Q: What does HSE06 give for γ-magnesium hydride (under uniaxial strain of +0.8% in the [010] direction)?
A: The V/N is 9.9 Å³/atom.
Experiment gives unstrained MgH2 (P42/mnm) a volume of 10.27 Å³/atom (diffraction).